DFT results

Ru5Si3 (space group #55), at a temperature of 600 K
functional: DFT-r2SCAN
percentage ratio of third-order to harmonic forces under classical thermal sampling: 22
percent of heat-carrying phonon scattering due to four-phonon processes: 12
Wigner coherence term as a percentage of total κL: 27

bcc tantalum(110)/rhombohedral zinc hexafluorostannate (01-12)
functional: r2SCAN+rVV10
shortest distance across the interface: 2.05 angstrom
interface dipole: -0.81 eV

Au3SbS3 (space group #14)
functional: r2SCAN+rVV10
nearest-neighbour Au–S distance: 2.32 angstrom
nearest-neighbour Sb–S distance: 2.46 angstrom

AgAlSiS4 (space group I-4), -0.5% biaxial strain in the (001) plane
functional: N12
lowest Γ-point phonon frequency excluding acoustic modes (imaginary reported as negative): 65.07 cm⁻¹
ε∞ (isotropic average): 5.022
n∞ (orientational average): 2.241
birefringence n∥ − n⊥ relative to the optic axis: -0.002

melt-quenched amorphous ZrO2, Cl in an interstitial position (Cl_i)
functional: DFT-HSE06
remark: this method missed its lab check; a learned potential made the glass
trap level σ over sites (vertical transition 0 → -1, energies from Ev): 0.46 eV

antiperovskite copper palladium nitride(100) surface, Cu2N termination above PdCu
functional: DFT-r2SCAN
electron work function: 4.80 eV

MgPdGa (space group #189)
functional: DFT-r2SCAN
enthalpy of formation: -0.57 eV per atom

Co2FeGa (space group Fm-3m)
functional: DFT-r2SCAN
density: 8.86 g/cc
formation energy with respect to competing phases: -14 meV/atom
atomisation energy per atom: 4.49 eV per atom
total density of states (TDOS) at EF: 0.34 per eV per atom

Ba2Nb2O7 (space group C2/m)
functional: DFT (LDA)
lowest Γ-point phonon frequency excluding acoustic modes (imaginary reported as negative): 56.35 cm⁻¹

UNi2Ge2(001) surface (space group #139), half a layer of U termination above Ge
functional: DFT-r2SCAN
outward displacement of the outermost U atoms relative to the slab centre: -0.36 angstrom

BaMgCu (space group #129), neutral vacant Mg site (Va_Mg), 24-atom simulation cell
functional: HLE17
density of states N(E) averaged over approximately EF ± 0.4 eV: 0.776 states/eV per atom

LaSi2NbO8 (space group #119)
functional: DFT-HSE06
calculated energy gap: 3.79 eV

Ho3CuSiS7 (space group #173), at a temperature of 600 K
functional: DFT-r2SCAN
κ_lat (a axis): 1.0 W m-1 K-1
κ_lat (b axis): 1.0 W m-1 K-1
c-axis lattice thermal conductivity: 1.2 W m-1 K-1

K3Eu(PO4)2 (space group P21/m)
functional: DFT-r2SCAN
ratio of bulk modulus to shear modulus: 1.82
compressional wave velocity: 5.05 km s⁻¹
transverse acoustic velocity: 2.85 km s⁻¹
vm: 3.17 km s⁻¹
ΘD: 389 K
minimum lattice thermal conductivity: 1.0 W m-1 K-1

Sb on AlSb(110)
functional: r2SCAN with HSE06 band edges
remark: this method failed a lab check: a barrier's change between two contacts on one III–V crystal; this method failed a lab check: a barrier's change between two nitrides or other such compounds on Si or Ge
Schottky barrier Φn: 0.91 eV
Schottky barrier Φp: 0.66 eV

Mn2HfF8 (space group #12)
functional: r2SCAN+U
nearest-neighbour Hf–F distance: 1.99 angstrom
nearest-neighbour Mn–F distance: 2.09 angstrom

K2Mn3V2O8(OH)2 (space group #12)
functional: r2SCAN+U
volume per atom: 12.7 A^3/atom
measured: volume 12.83 Å³/atom (293 K, diffraction)

K5OCl (space group #15)
functional: phonons alone in r2SCAN, at 300 K
electronic mean free path ℓ at T = 300 K from r²SCAN, with any spin–orbit coupling correction included: 15.2 nm
electron-phonon resistivity ρe-ph at T = 300 K: 36.09 uOhm cm

C4H8Cl3MoO2 (space group #2)
functional: r2SCAN+rVV10
average Bader volume per Mo atom: 11.3 Å³
average Bader volume per H atom: 6.3 Å³
average Bader volume per C atom: 8.2 Å³
average Bader volume per O atom: 13.0 Å³
average Bader volume per Cl atom: 29.8 Å³

Sr2LaRuO6 (space group #14)
functional: DFT-r2SCAN
mean force-constant self-term for Sr: 99 N/m
mean force-constant self-term for La: 210 N/m
mean force-constant self-term for Ru: 523 N/m
mean force-constant self-term for O: 152 N/m

Ho5Tl3 (space group #140)
functional: DFT-r2SCAN
elastic stiffness constant C11: 121 GPa
elastic stiffness constant C12: 30.9 GPa
elastic stiffness constant C13: 48.0 GPa
elastic stiffness constant C33: 69.1 GPa
elastic stiffness constant C44: 49.4 GPa
elastic stiffness constant C66: 41.5 GPa

TlInSnBr6 (space group #149)
functional: r2SCAN+rVV10
volume per atom: 35.5 A^3/atom

Y2Mn3Ge(01-15) surface (space group #166)
functional: DFT-r2SCAN
surface energy γ: 1.24 J/m2

YSc2In3Te6(001) surface (space group #12), half a layer of In termination above 3 Te
functional: r2SCAN+rVV10
direction-averaged surface stress (tensile positive): 0.3 N/m

InGaSe3 (space group #11)
functional: optB88-vdW
me*: 0.11 m_0

AgHg2GaTe4 (space group #121), +1.2% isotropic strain within the (001) plane
functional: DFT-PBEsol
lowest Γ-point phonon frequency excluding acoustic modes (imaginary reported as negative): 25.29 cm⁻¹

Ca3YMn3O3(BO3)4 (space group #6)
functional: r2SCAN+U
hole eff. mass (b direction): 2.0 m_0
hole mass 4° off the a-axis: 12 m_0
hole effective mass at 4° from the normal to the ab plane: 46 m_0

RuB (space group P-6m2), spin-orbit: if heavy
functional: DFT-r2SCAN
minimum over directions of the phonon-limited resistivity ρ at 300 K (r2SCAN, with SOC correction if any): 4.98 uOhm cm
resistivity anisotropy ρ_max/ρ_min (r2SCAN, with any spin-orbit correction): 3.69
ρph(77 K) from Ziman's formula (r2SCAN, with any SOC correction): 0.42 uOhm cm
temperature coefficient of the phonon-limited resistivity at 300 K (r2SCAN, with any spin-orbit correction): 0.445 % per K
τ_Drude (300 K, r2SCAN, SOC-corrected where applicable): 20.8 fs
Drude plasma frequency from r2SCAN, SOC-corrected where applicable: 5.98 eV

Mg2Cd3S4Te (space group #160), cell parameters taken from Mg2Zn3S4Te
functional: DFT-r2SCAN
remark: without LO-TO splitting
ω_max(Γ): 467 cm⁻¹

Mn3TeS8 (space group #166)
functional: r2SCAN+rVV10
compression modulus: 39 GPa

Sr14Sn3As12(10-11) surface (space group #146), Sr termination above As
functional: r2SCAN+rVV10
avg. surface energy γs: 0.79 J/m2
average tensile surface stress (τ11 + τ22)/2: 0.4 N/m

VGa (space group #123)
functional: r2SCAN with spin–orbit coupling
MAE/V: 0.57 MJ/m³
MAE: 0.10 meV per magnetic atom